Simulation summary

Within PBEsol, rhombohedral KYS₂ (No. 166) is found to have an elastic constant C33 of 77.13 GPa, an elastic constant C44 of 28.72 GPa, a Poisson's ratio (Hill average) of 0.236, a longitudinal speed of sound in a polycrystal of 5.229 km/s, a transverse speed of sound in a polycrystal of 3.072 km/s and an elastic Debye temperature of 346.5 K.

Within r²SCAN+rVV10, orthorhombic Eu₂PO₃N (No. 36) is found to have a computed band gap of 0.3 eV.

orthorhombic HfTiMoB₂ (No. 38) was studied in linear response in PBEsol, where its electron-phonon coupling λ equals 0.45.

Within DD-r²SCANH with spin-orbit coupling, cubic Zn(NO₃)₂ (No. 205) is found to have a computed band gap of 7.9 eV.

Within PET-OMat, hexagonal GdF₃ (No. 176) (temperature: 1200) is found to have a difference between the largest and the smallest expansion along the cell's axes, from 300 K to 1200 K, in dynamics under a universal potential of 11.2 10⁻⁶/K.

Within PBE, hexagonal Co₂Ga (No. 194) is found to have a density of 8.77 g/cm³, an energy above competing phases of 136 meV/atom, a cohesive energy of 4.26 eV/atom and a states at Fermi level of 2.03 per eV per atom.

trigonal KBa₆Rh₂As (No. 164) was studied in r²SCAN, where its volume equals 49 Å³ per atom.

cubic Ti₃AlGe (No. 221) was studied in TPSS, where its density of states within about 0.2 eV of the Fermi level equals 0.913 states/eV per atom.

Experiment gives KBr (Fm-3m) a = 6.586 Å and a density of 2.75 g/cm³ (rocksalt). rocksalt KBr (No. 225) was studied in PBEsol, where its lattice constant a equals 6.555 Å, its density equals 2.806 g/cm³, its mean distance to the nearest neighbour equals 3.277 Å and its mean distance from Br to its 6 nearest neighbours equals 3.277 Å.

monoclinic ordered Hf₀.₅Zr₀.₅Se₀.₅S₂.₅ (No. 6) was studied in r²SCAN, where its density equals 4.80 g/cm³, its energy above competing phases equals 21 meV/atom and its cohesive energy equals 5.03 eV/atom.

Within PBE, BaS3 (P-421m) is found to have a net magnetic moment of 0.0 μB per atom.

hexagonal LaPd₃Au₂ (No. 191) was studied in r²SCAN, where its net magnetic moment equals 0.0 μB per atom.

A N-for-S substitution (N_{S}) (site 1 of 3) in trigonal TiSnS₃Se (No. 156) (doped at 1 in 12, biaxially strained by +1.6% in the (0001) plane) was studied in optB88-vdW (remark: doubtful: it includes the strain energy of another functional's geometry), where its substitution energy equals 2.5 eV.

monoclinic K₂YScO₄ (No. 13) was studied in r²SCAN (remark: without LO-TO splitting), where its highest zone-center phonon frequency equals 529 cm⁻¹.

LiBa2OsO6 (Fm-3m) (species: H2O, start: crystal) was studied in r²SCAN, where its energy given off on taking up H2O equals 0.64 eV per molecule and its mass that the first step takes up as H2O equals 0.0 %.

rhombohedral Hg₃BO₃ (No. 148) was studied in PBEsol, where its density equals 9.14 g/cm³.

Li2PdAl (F-43m) was studied in phonons alone in PBEsol, at 300 K, where its mean free path of electrons at 300 K equals 11.8 nm.

Within r²SCAN, tetragonal PbTiS₃ (No. 99) is found to have a formation energy of -1.1 eV per atom.

SrTiSi2O7 (Cmcm) was studied in r²SCAN, where its volume equals 12 Å³ per atom.

trigonal Li₇AlSi (No. 156) was studied in PBE, where its formation energy equals -0.2 eV per atom.

Experiment gives Cu (Fm-3m) a volume of 11.50 Å³/atom (diffraction). cubic Cu (No. 225) was studied in SevenNet-l3i5 (machine-learned potential), where its volume equals 12 Å³ per atom.

V6Ni16Si7 (Fm-3m) (double counting: fixed, kelvin: 600) was studied in PBEsol+DMFT at 600 K with a fixed double counting, paramagnetic, where its paramagnet's gap by DMFT equals 0.0 eV, its mass enhancement by DMFT equals 1.7, its electronic heat capacity coefficient γ by DMFT, per formula unit equals 104.8 mJ/(mol K²), its paramagnet's largest lasting local moment along one axis by DMFT equals 1.0 μB and its largest instantaneous local moment along one axis by DMFT equals 2.15 μB.

When CsCdCl3 (P63/mmc) at ambient pressure is measured, the optical gap is 4.75 eV (optical absorption). Within WC, cubic CsCdCl₃ (under 1 GPa pressure) is found to have a computed band gap of 1.7 eV.

tetragonal Na₄AlGe (No. 129) was studied in phonons alone in PBEsol, at 300 K, where its mean free path of electrons at 300 K equals 22.4 nm.

Measurements on NaBO2 (R-3c) find a formation enthalpy of -975.7 kJ/mol (298 K). Within r²SCAN+rVV10, monoclinic NaBO₂ (No. 4) is found to have a formation energy of -2.4 eV per atom.

rhombohedral Pt₃In₂S₂ (No. 166) was studied in r²SCAN, where its density equals 10.77 g/cm³, its cohesive energy equals 4.45 eV/atom and its states at Fermi level equals 0.308 per eV per atom.

Within PBE+D3(BJ), a sheet of AgGaBr4 (C2/m) (1 layer) is found to have a cleavage energy of 0.2 J/m².

In experiments on Tl (P63/mmc), a = 3.45, c = 5.514 Å (hcp, form stable below 230 C) and the density is 11.85 g/cm³ (α, hexagonal, 293 K). Within r²SCAN, hexagonal Tl (No. 194) is found to have a lattice constant a of 3.573 Å, a lattice constant c of 5.473 Å, a density of 11.22 g/cm³, a mean distance to the nearest neighbour of 3.427 Å, a shortest distance from Tl to its first shell of neighbours of 3.427 Å and a longest distance from Tl to its first shell of neighbours of 3.573 Å.

In the lab, LaIrSi (P213) shows a volume of 21.47 Å³/atom (diffraction). tetragonal LaIrSi (No. 109) was studied in r²SCAN, where its volume equals 22 Å³ per atom.

PbSi4C3Ge2 (I-4m2) was studied in PBE, where its volume equals 16 Å³ per atom.

Within PBE, cubic AuCu₂ (No. 227) is found to have a volume of 14 Å³ per atom.

When PbS (Fm-3m) is measured, the thermal conductivity is 2.3 W/(m K) (300 K). Within PBEsol, rocksalt PbS is found to have a mean lattice thermal conductivity at 300 K of 2.056 W/(m K) and a mean lattice thermal conductivity at 300 K with a single isotope of each element of 2.059 W/(m K).